Calculated properties

Task: estimate the DFT-r2SCAN result for AgCdPd<sub>2</sub> [I4/mmm].
Answer: magnetic moment per atom 0.00 μ_B/atom

Q: What does PBEsol on HSE06 bands + spin-orbit coupling give for BiRbS<sub>2</sub> [R-3m]?
A: The direction-averaged μ<sub>e</sub> at 300 K is 67.59 cm2/V·s, the ab-plane electron mobility μ<sub>e</sub> at T = 300 K is 90.64 cm2/V·s and the c-axis component of the electron mobility tensor at 300 K is 21.49 cm2/V·s.

Experiment gives Co3Ta (Pm-3m) a volume of 12.36 Å³/atom (diffraction).
Q: What does EAM (force field) give for gamma′-Co<sub>3</sub>Ta?
A: The atomic volume is 12.3 Å^3/atom.

Q: What does r²SCAN+rVV10 give for AuRbSnTe<sub>3</sub> [P4cc]?
A: The formation energy per atom is -0.50 eV atom⁻¹.

Task: estimate the DFT-r2SCAN result for AgAl<sub>2</sub>Ti [P-6m2] (remark: without LO-TO splitting).
Answer: highest Γ-point phonon frequency 334 1/cm

Task: estimate the DFT (LDA) result for AgAl [R-3m].
Answer: calculated E<sub>gap</sub> 0.00 eV

Task: estimate the DFT-r2SCAN result for KHgSnF6 [P1] (remark: without LO-TO splitting).
Answer: highest Γ-point phonon frequency 615 1/cm

Q: What does DFT-r2SCAN give for AuBe<sub>3</sub>Sc<sub>3</sub>Si<sub>2</sub> [P-6]?
A: The ρ<sub>calc</sub> is 4.95 g/cc, the energy relative to competing phases is 187 meV per atom, the atomization energy per atom is 4.47 eV atom⁻¹ and the DOS at the Fermi level is 0.48 per eV per atom.

Q: What does DFT-r2SCAN give for K2Cd2SnP [Pmma]?
A: The formation energy per atom is -0.29 eV atom⁻¹.

Task: estimate the r²SCAN+rVV10 result for BrCl<sub>4</sub>CsTh [P2<sub>1</sub>/c].
Answer: ρ<sub>calc</sub> 4.05 g/cc, energy relative to competing phases 24 meV per atom and atomization energy per atom 4.42 eV atom⁻¹

Q: What does vdW-DF-cx give for O<sub>3</sub>OsTl [R-3]?
A: The atomic volume is 16.3 Å^3/atom.

Q: What does DFT (LDA) give for K4ZnPAs [R3m]?
A: The CBM effective mass is 0.25 m₀.

Experimentally, BaMg3N4Si (P-1) has a band gap of 4.0 eV (approximate).
Q: What does DFT-HSE06 give for BaMg<sub>3</sub>N<sub>4</sub>Si [P-1]?
A: The calculated E<sub>gap</sub> is 3.16 eV.

Task: estimate the HSE06@PBE result for B1 magnesium sulfide (ε<sub>biax</sub> = +2% in the (001) plane, all other strains zero).
Answer: calculated minimum direct band gap 4.599 eV

Experimentally, NiSi2 (Fm-3m) at ambient pressure has a resistivity of 50 μΩ cm (295 K).
Task: estimate the DFT-r2SCAN result for NiSi2 [Fm-3m] (at 4 GPa).
Answer: electrical resistivity at 300 K 11.3 μΩ·cm

Measurements on TiH2 (I4/mmm) find a density of 3.9 g/cm³ (tetragonal). Measurements on TiH2 (phase not stated) find a cohesive energy of 3.59 eV per atom.
Q: What does DFT-r2SCAN give for ε-TiH2 [I4/mmm]?
A: The ρ<sub>calc</sub> is 3.89 g/cc, the energy relative to competing phases is -64 meV per atom, the atomization energy per atom is 3.66 eV atom⁻¹ and the DOS at the Fermi level is 0.27 per eV per atom.

Q: What does DFT-r2SCAN give for AlNaSi [P4/nmm]?
A: The formation energy per atom is -0.14 eV atom⁻¹.

Task: estimate the DFT-r2SCAN result for KO<sub>10</sub>Sr<sub>2</sub>V<sub>3</sub> [P4/mmm].
Answer: maximum spin magnetic moment on a single atom 0.000 μB

Q: What does r²SCAN+U give for Co<sub>3</sub>Ge<sub>2</sub>LiO<sub>8</sub> [R-3m]?
A: The largest atomic magnetic moment is 2.78 μB, the magnetisation μ<sub>0M</sub> is 0.00 T, the spin polarization ratio at the Fermi energy (absolute value) is 0.0 % and the FM stabilisation energy against the most favourable competing order is -7 meV per magnetic atom.

Task: estimate the r²SCAN+U result for FeGaNa<sub>2</sub>O<sub>4</sub> [R-3m].
Answer: formation energy per atom -1.96 eV atom⁻¹

As measured, RbGeCl3 (P21/m) has a volume of 30.86 Å³/atom (diffraction).
Task: estimate the r²SCAN+rVV10 result for RbGeCl<sub>3</sub> (rubidium germanium chloride) [P-3m1].
Answer: atomic volume 31.4 Å^3/atom

Q: What does DFT-r2SCAN give for Be<sub>2</sub>Br<sub>6</sub>Zn [Pmm2]?
A: The clamped-ion dielectric permittivity ε(∞) is 3.39.

Task: estimate the DFT-PBE result for CsTlPtCl3Br3 [R3m] (remark: doubtful).
Answer: m<sub>h</sub>* (harmonic average over directions) 2.074 m₀

Experiment gives unstrained InP (F-43m) a volume of 25.03 Å³/atom (diffraction).
Task: estimate the DFT-PBEsol result for InP (indium phosphide) (under biaxial strain of -1% in the (111) plane).
Answer: atomic volume 25.0 Å^3/atom